DFT results

compound, space group, system, method, remark, result, expt.
double perovskite Ba2YSbO6, -, start: r²SCAN, GW (G₀W₀@r2SCAN), -, computed band gap 6.33 eV, -
Y2Co3Al, "R32, no. 155", -, DFT-r2SCAN, -, net spin moment 0.61 μB/atom, -
TlCrS2, "R-3m, no. 166", -, r2SCAN+rVV10, -, mean atomic volume 20.4 Å^3/atom, TlCrS2 (R3m): volume = 19.80 Å³/atom (diffraction)
K2AuP, "Cmcm, no. 63", -, r2SCAN+rVV10, -, net spin moment 0.00 μB/atom, -
Ge3Si, R3m, "Al substituting for Ge (next to 4 Ge), 1 in 48", DFT-PBE, -, ΔE_sub 0.22 eV, -
NbTa2C3, "P-3m1, no. 164", -, DFT-PBE, -, mean atomic volume 11.1 Å^3/atom, -
Li4PtH4, "I4/m, no. 87", -, r2SCAN+rVV10, -, volumetric mass density 4.62 g/cm³; energy relative to competing phases 79 meV atom⁻¹; E_coh per atom 2.87 eV/atom; DOS at the Fermi level 0.17 per eV per atom, -
cubic dimagnesium silicide, -, +1% equibiaxial strain in (110), DFT-PBEsol, -, mean atomic volume 21.4 Å^3/atom, unstrained Mg2Si (Fm-3m): volume = 21.22 Å³/atom (diffraction)
rock-salt lead monoselenide, -, "biaxially strained by -2.4% in the (001) plane, cell otherwise fixed", PET-MAD-S 1.6 (machine-learned potential), -, lowest optical phonon frequency at Γ (imaginary shown as negative) 53.16 cm-1, -
LiIBr2, "P42/m, no. 84", -, r2SCAN+D4, -, smallest energy separation to the next band among states near the valence band maximum 0.63 eV; smallest principal effective mass of holes 1.02 mₑ; hole effective mass in the heaviest direction 1.94 mₑ; VB1–VB2 splitting at the VBM 0.84 eV; limited electron density-of-states effective mass 3.16 mₑ, -
Na2O, Fm-3m, at 10 GPa, DFT-PBEsol, -, electron effective mass 0.34 mₑ, -
TaWSe2S2, "P-6m2, no. 187", -, anisotropic Eliashberg theory in PBEsol, -, superconducting transition temperature from anisotropic Eliashberg theory 13.6 K, -
potassium borofluoride, "P21/m, no. 11", -, DFT-r2SCAN, -, volumetric mass density 2.57 g/cm³; energy relative to competing phases 10 meV atom⁻¹; E_coh per atom 5.00 eV/atom, KBF4 (Pnma): density = 2.505 g/cm³ (293 K)
SrPdGe3, "I4mm, no. 107", -, DFT-r2SCAN, -, ΔHf -0.57 eV/atom, -
RbFePdF6, F-43m, transition: Curie, PBE+U linear response, -, Curie-Weiss temperature from linear response -419 K; magnon bandwidth from linear-response theory 208 meV; linear-response spin-wave stiffness constant 733 meV Å², -
CoGeAs, Pmn21, -, DFT-r2SCAN, -, mean atomic volume 15.0 Å^3/atom, -
SrLaNiO4, Cmmm, -, DFT-r2SCAN, -, computed band gap 0.92 eV, -
YTiSi, P4/nmm, -, DFT-r2SCAN, -, volumetric mass density 4.41 g/cm³; E_coh per atom 5.23 eV/atom; DOS at the Fermi level 0.405 per eV per atom, -
BaPdSi3, "I4mm, no. 107", -, DFT-r2SCAN, -, volumetric mass density 5.46 g/cm³; E_coh per atom 4.53 eV/atom; DOS at the Fermi level 0.35 per eV per atom, -
MoAsBr, "R3m, no. 160", "two-dimensional (2D) nanosheet, 2 ML", PET-MAD-S 1.6+D3(BJ) (machine-learned potential), -, energy of cleavage 0.57 J m⁻², -
MoO3-II, P21/m, "sheet, 1 layer", HSEsol, -, computed band gap 2.87 eV, "bulk MoO3 (orthorhombic layered, Pnma): band gap = 3.0 eV"
TaNbSi, "P3m1, no. 156", -, rVV10, -, mean atomic volume 18.1 Å^3/atom, -
Ra2SrI6, P-62m, -, r2SCAN+rVV10, -, volumetric mass density 5.80 g/cm³; energy relative to competing phases -3 meV atom⁻¹; E_coh per atom 3.58 eV/atom, -
Ta3NbC4, C2/m, -, DFT-PBEsol, -, "near-Fermi-level density of states (DOS, window half-width ≈ 0.2 eV) 0.332 states/eV per atom", -
ordered Sc0.8In0.2N, "R-3m, no. 166", -, DFT-PBEsol, -, reciprocal of the direction-averaged inverse hole effective mass 0.383 mₑ, -
Gd3Sn, "Pm-3m, no. 221", -, DFT-r2SCAN, -, bulk modulus B0 52 GPa, -
NiWO4, P-421m, -, r2SCAN+U, -, volumetric mass density 7.85 g/cm³; energy relative to competing phases 37 meV atom⁻¹, -
BiPd2O4, I41/a, -, "a learned potential, at 300 K with vibrations, on a structure that the potential relaxed and DFT didn't", -, MLIP atomic volume at room temperature with phonon contributions 12.23 Å^3/atom, -
ordered Sn0.5Si0.5O2, "Cmmm, no. 65", -, DFT-PBEsol, -, bulk modulus B0 242 GPa, -
zinc tin trioxide, "C2/m, no. 12", "(100) facet, slab thickness = 12.6 Å", DFT-PBEsol, doubtful: it includes the strain energy of another functional's geometry, E_surf 0.81 J m⁻², -
NbZrN2, "P-6m2, no. 187", -, WC, doubtful, average Fermi velocity 4.295 10⁵ m/s, -
β-trimagnesium diarsenide, -, -, DFT-r2SCAN, -, bulk modulus of elasticity 59 GPa; modulus of rigidity (G) 26 GPa; E 69 GPa, -